Cl
First ionization energy: 1251 kJ/mol

Ar
First ionization energy: 1521 kJ/mol

K
First ionization energy: 419 kJ/mol

Ca
First ionization energy: 590 kJ/mol

Sc
First ionization energy: 633 kJ/mol

Ti
First ionization energy: 659 kJ/mol